{"formula": "KRh3O6", "sg": "P-6m2", "xc": "r2SCAN", "remark": "the magnetic order is undecided", "largest site-resolved magnetic moment [Bohr magnetons]": 0.15, "spontaneous magnetization [T]": 0.06, "absolute DOS spin polarization at EF [%]": 41}
{"formula": "L10 FePt", "sg": "P4/mmm", "xc": "r2SCAN", "largest site-resolved magnetic moment [Bohr magnetons]": 3.29, "spontaneous magnetization [T]": 1.49, "absolute DOS spin polarization at EF [%]": 56, "energy of the lowest non-ferromagnetic order relative to the ferromagnetic state [meV per magnetic atom]": 24, "lab value": "ordered moment 2.8 μB (for Fe, by neutron diffraction, on a bulk sample), net moment 1.7 μB/atom"}
{"formula": "NbNi3Se5", "sg": "P4/mmm", "xc": "r2SCAN+rVV10", "largest site-resolved magnetic moment [Bohr magnetons]": 0.99, "spontaneous magnetization [T]": 0.00, "absolute DOS spin polarization at EF [%]": 0.00, "energy of the lowest non-ferromagnetic order relative to the ferromagnetic state [meV per magnetic atom]": -57}
{"formula": "Ba2GdCu3O6", "sg": "P4/mmm", "xc": "r2SCAN+U", "largest site-resolved magnetic moment [Bohr magnetons]": 6.89, "spontaneous magnetization [T]": 0.00, "energy of the lowest non-ferromagnetic order relative to the ferromagnetic state [meV per magnetic atom]": -116}
{"formula": "Ni(BF4)F", "sg": "C2/c", "xc": "r2SCAN+U", "largest site-resolved magnetic moment [Bohr magnetons]": 1.74, "spontaneous magnetization [T]": 0.00, "energy of the lowest non-ferromagnetic order relative to the ferromagnetic state [meV per magnetic atom]": -11}
{"formula": "Sr3TaO5", "sg": "Immm", "xc": "r2SCAN", "remark": "the magnetic order is undecided", "largest site-resolved magnetic moment [Bohr magnetons]": 0.08, "spontaneous magnetization [T]": 0.08, "absolute DOS spin polarization at EF [%]": 93}
{"formula": "VPd2Cu", "sg": "I4/mmm", "xc": "r2SCAN", "largest site-resolved magnetic moment [Bohr magnetons]": 1.76, "spontaneous magnetization [T]": 0.00, "absolute DOS spin polarization at EF [%]": 0.00, "energy of the lowest non-ferromagnetic order relative to the ferromagnetic state [meV per magnetic atom]": -113}
{"formula": "Pt2NiIn", "sg": "P4/mmm", "xc": "r2SCAN", "remark": "the magnetic order is undecided", "largest site-resolved magnetic moment [Bohr magnetons]": 0.62, "spontaneous magnetization [T]": 0.00, "absolute DOS spin polarization at EF [%]": 0.00, "energy of the lowest non-ferromagnetic order relative to the ferromagnetic state [meV per magnetic atom]": -3}